According to DFT (r2SCAN), glassy Fe–B (75 at.% Fe and 25 at.% B) (remark: a learned potential made the glass) has a phonon entropy at room temperature of 2.81 k_B per atom and a zero-point energy per atom of 52.8 meV/atom. At the DFT (r2SCAN) level, Ni$_9$Ba$_2$B$_6$ in R-3c shows a hull distance of 0.0 meV/atom, a cohesive energy E$_c$ of 5.21 eV atom⁻¹, a total DOS at the Fermi energy of 0.37 per eV per atom, a bare Sommerfeld coefficient of 14.8 mJ/(mol K²) and a density of 6.98 g/cm3. At the DFT (r2SCAN) level, PdBa$_8$As$_2$ in C2/m shows a hull distance of 70 meV/atom, a cohesive energy E$_c$ of 3.05 eV atom⁻¹, a total DOS at the Fermi energy of 0.71 per eV per atom, a bare Sommerfeld coefficient of 18.5 mJ/(mol K²) and a density of 4.17 g/cm3. At the DFT (PBEsol) level, TlYTe$_2$ in C2/m shows a directionally averaged linear coefficient of thermal expansion (CTE) at room temperature of 18.21 10⁻⁶/K, a heat-capacity-weighted average of the mode Grüneisen parameters at room temperature of 1.580, a heat capacity C$_p$ at room temperature of 100.52 J/(mol K) and a third-law entropy at 298.15 K of 198.52 J/(mol K). According to PBEsol+DMFT, LiPdZr in Fmm2 has an electronic heat capacity coefficient of 6.369 mJ/(mol K²). At the DFT (r2SCAN) level, PtFe$_3$Nb$_2$ in P6$_3$/mmc shows a hull distance of 74 meV/atom, a cohesive energy E$_c$ of 5.62 eV atom⁻¹, a total DOS at the Fermi energy of 1.11 per eV per atom, a bare Sommerfeld coefficient of 15.66 mJ/(mol K²), a density of 10.5 g/cm3 and a formation energy per atom including spin-orbit coupling of -0.202 eV atom⁻¹. According to PBEsol+DMFT, AuCoBa$_2$N in P4/mmm has an electronic heat capacity coefficient of 27.665 mJ/(mol K²). At the DFT (r2SCAN) level, Ir$_3$Nd$_2$Ge$_5$ in Ibam (remark: 4f levels left out) shows a hull distance of 0.0 meV/atom, a total DOS at the Fermi energy of 0.35 per eV per atom, a bare Sommerfeld coefficient of 8.1 mJ/(mol K²), a density of 11.03 g/cm3 and a formation energy per atom including spin-orbit coupling of -0.806 eV atom⁻¹. According to DFT (r2SCAN), germanium disulphide (GeS$_2$) in I-42d has a molar heat capacity at constant volume at 50 K of 18.0 J/(mol K), a molar heat capacity at constant volume at 100 K of 36.6 J/(mol K), a molar heat capacity at constant volume at 200 K of 57.3 J/(mol K), a molar heat capacity at constant volume at 298 K of 65.7 J/(mol K), a molar heat capacity at constant volume at 600 K of 72.3 J/(mol K) and a molar heat capacity at constant volume at 1000 K of 73.8 J/(mol K). Experiment gives GeS2 (phase not stated) a heat capacity of 15.702 cal/(mol K) (298 K). According to DFT (r2SCAN), GaIrRhTi in F-43m has a hull distance of 57 meV/atom, a cohesive energy E$_c$ of 5.89 eV atom⁻¹, a total DOS at the Fermi energy of 0.44 per eV per atom, a bare Sommerfeld coefficient of 4.16 mJ/(mol K²), a density of 12.02 g/cm3 and a formation energy per atom including spin-orbit coupling of -0.855 eV atom⁻¹. At the DFT (r2SCAN) level, Zn$_6$Ni$_7$Ge$_2$ in Fd-3m shows a vibrational contribution to the entropy at 50 K of 39 J/(mol K), a vibrational contribution to the entropy at 100 K of 148 J/(mol K), a vibrational contribution to the entropy at 200 K of 346 J/(mol K), a vibrational contribution to the entropy at 298 K of 482 J/(mol K), a vibrational contribution to the entropy at 600 K of 734 J/(mol K) and a vibrational contribution to the entropy at 1000 K of 924 J/(mol K). According to harmonic phonons (r²SCAN+U, with PBEsol+U's Born charges), VSnO$_4$ in Cmmm has a first phononic bandgap edge ratio f$_{upper}$/f$_{lower}$ from r2SCAN+U (1 when there is no gap) of 1, a zero-point energy (r2SCAN+U) of 73.2 meV/atom, a lattice vibrational entropy at 298 K from r²SCAN+U harmonic phonons of 98.4 J/(mol K) and a r2SCAN+U harmonic constant-volume heat capacity at 298 K of 109.8 J/(mol K). At the PBEsol+DMFT level, a (001) slab of Sn$_3$Pd$_4$Mg$_2$ (thickness ≈ 9 Å, indexed as {0001} in the underlying hexagonal cell, Si substituted for the outermost Sn) shows an electronic heat capacity coefficient of 8.136 mJ/(mol K²). According to DFT (r2SCAN), Cu$_9$Sc$_2$La in P6$_3$/mmc has a hull distance of 33 meV/atom, a cohesive energy E$_c$ of 4.10 eV atom⁻¹, a total DOS at the Fermi energy of 0.70 per eV per atom, a bare Sommerfeld coefficient of 19.9 mJ/(mol K²) and a density of 7.33 g/cm3. According to DFT (r2SCAN), PdZr$_3$ in Cmcm has a hull distance of 25 meV/atom, a cohesive energy E$_c$ of 5.64 eV atom⁻¹, a total DOS at the Fermi energy of 1.04 per eV per atom, a bare Sommerfeld coefficient of 9.80 mJ/(mol K²) and a density of 7.45 g/cm3. At the DFT (r2SCAN) level, pyrochlore gadolinium ruthenate (Gd2Ru2O7) shows an equilibrium volume at room temperature of 12.30 Å^3/atom, a density ρ at room temperature of 7.71 g/cm3, a static-lattice bulk modulus of 206 GPa, a bulk modulus at 0 K of 201 GPa, a bulk modulus at room temperature of 198 GPa and an isobaric heat capacity at room temperature of 220 J/(mol K). According to harmonic phonons in HSE06 (as a correction to r²SCAN's), B-type lutetium sesquioxide (Lu2O3) has a lattice vibrational entropy at 298 K from HSE06 harmonic phonons of 116.0 J/(mol K), a C$_V$ (298 K, harmonic, HSE06) of 101.0 J/(mol K), a first phononic band gap edge ratio ω$_{top}$/ω$_{bottom}$ from HSE06 (1 when there is no gap) of 1, a highest Γ-point phonon frequency without LO-TO splitting (HSE06) of 638 cm-1, a wavenumber of the largest imaginary mode at the HSE06 level (written as negative, 0 if absent) of 0 cm-1 and a lowest zone-center optical phonon frequency (HSE06, imaginary shown as negative) of 66 cm-1. Experiment gives Lu2O3 (Ia-3) a standard entropy of 110 J/(mol K) (298.15 K, evaluated compilation), a heat capacity of 101.8 J/(mol K) (298.15 K) and a highest zone-centre phonon of 612 cm⁻¹ (Raman). At the DFT (r2SCAN) level, KNaZnP2O7 in P21/c shows a vibrational contribution to the entropy at 50 K of 25 J/(mol K), a vibrational contribution to the entropy at 100 K of 78 J/(mol K), a vibrational contribution to the entropy at 200 K of 172 J/(mol K), a vibrational contribution to the entropy at 298 K of 247 J/(mol K), a vibrational contribution to the entropy at 600 K of 413 J/(mol K) and a vibrational contribution to the entropy at 1000 K of 552 J/(mol K). At the r²SCAN+rVV10 level, Bi3ScS6 in R-3 shows a molar heat capacity at constant volume at 50 K of 85 J/(mol K), a molar heat capacity at constant volume at 100 K of 159 J/(mol K), a molar heat capacity at constant volume at 200 K of 217 J/(mol K), a molar heat capacity at constant volume at 298 K of 233 J/(mol K), a molar heat capacity at constant volume at 600 K of 245 J/(mol K) and a molar heat capacity at constant volume at 1000 K of 248 J/(mol K). At the DFT (r2SCAN) level, MnNi15Al4 in P4/mmm shows a hull distance of 5 meV/atom, a cohesive energy E$_c$ of 4.74 eV atom⁻¹, a total DOS at the Fermi energy of 0.52 per eV per atom, a bare Sommerfeld coefficient of 24.6 mJ/(mol K²) and a density of 7.87 g/cm3. At the PBEsol+DMFT level, Ni$_2$Dy$_2$Te in P-6m2 shows an electronic heat capacity coefficient of 13.290 mJ/(mol K²). At the DFT (r2SCAN) level, Rh$_3$Mg$_2$Sc in P-3m1 shows a hull distance of 0.0 meV/atom, a cohesive energy E$_c$ of 4.69 eV atom⁻¹, a total DOS at the Fermi energy of 0.40 per eV per atom, a bare Sommerfeld coefficient of 5.64 mJ/(mol K²) and a density of 7.28 g/cm3. According to DFT (r2SCAN), Rh$_7$Yb$_4$Sb$_6$ in Im-3m has a hull distance of 0.0 meV/atom, a cohesive energy E$_c$ of 4.51 eV atom⁻¹, a total DOS at the Fermi energy of 1.44 per eV per atom, a bare Sommerfeld coefficient of 57.5 mJ/(mol K²), a density of 10.74 g/cm3 and a formation energy per atom including spin-orbit coupling of -0.900 eV atom⁻¹. According to r²SCAN+rVV10, Ge$_{0.34}$Te$_{0.37}$Se$_{0.29}$ glass (remark: a learned potential made the glass) has a phonon entropy at room temperature of 5.24 k_B per atom and a zero-point energy per atom of 23.8 meV/atom. According to DFT (r2SCAN), Al$_6$RhLa in P4/mmm has a hull distance of 17 meV/atom, a cohesive energy E$_c$ of 4.45 eV atom⁻¹, a total DOS at the Fermi energy of 0.28 per eV per atom, a bare Sommerfeld coefficient of 5.28 mJ/(mol K²) and a density of 4.35 g/cm3. According to r²SCAN+rVV10, Rb2Ce2PuS6 in C2/m has a cohesive energy E$_c$ of 4.99 eV atom⁻¹, a total DOS at the Fermi energy of 1.18 per eV per atom, a bare Sommerfeld coefficient of 30.7 mJ/(mol K²), a density of 4.32 g/cm3 and a formation energy per atom including spin-orbit coupling of -2.036 eV atom⁻¹. At the PBEsol+DMFT level, V$_2$MgSe$_4$ in C2/m shows an electronic heat capacity coefficient of 30.996 mJ/(mol K²). At the DFT (r2SCAN) level, CoFeV$_2$Zr$_2$ in Amm2 shows a hull distance of 52 meV/atom, a cohesive energy E$_c$ of 5.13 eV atom⁻¹, a total DOS at the Fermi energy of 0.87 per eV per atom, a bare Sommerfeld coefficient of 12.36 mJ/(mol K²) and a density of 7.11 g/cm3. According to DFT (r2SCAN), Be4Te3Se in P-4m2 has a molar heat capacity at constant volume at 50 K of 44.0 J/(mol K), a molar heat capacity at constant volume at 100 K of 84.8 J/(mol K), a molar heat capacity at constant volume at 200 K of 137.6 J/(mol K), a molar heat capacity at constant volume at 298 K of 164.0 J/(mol K), a molar heat capacity at constant volume at 600 K of 189.6 J/(mol K) and a molar heat capacity at constant volume at 1000 K of 196.0 J/(mol K). At the PBEsol+DMFT level, Pt$_8$Mo$_2$WCr in I4/mmm shows an electronic heat capacity coefficient of 36.23 mJ/(mol K²). At the r²SCAN+rVV10 level, C$_6$H$_4$KN$_3$O$_3$S in P2$_1$2$_1$2$_1$ shows a molar heat capacity at constant volume at 50 K of 52 J/(mol K), a molar heat capacity at constant volume at 100 K of 101 J/(mol K), a molar heat capacity at constant volume at 200 K of 162 J/(mol K), a molar heat capacity at constant volume at 298 K of 212 J/(mol K), a molar heat capacity at constant volume at 600 K of 315 J/(mol K) and a molar heat capacity at constant volume at 1000 K of 376 J/(mol K). At the DFT (r2SCAN) level, Ga$_4$IrZr in Cmcm shows a hull distance of 107 meV/atom, a cohesive energy E$_c$ of 4.52 eV atom⁻¹, a total DOS at the Fermi energy of 0.32 per eV per atom, a bare Sommerfeld coefficient of 4.50 mJ/(mol K²), a density of 9.22 g/cm3 and a formation energy per atom including spin-orbit coupling of -0.483 eV atom⁻¹.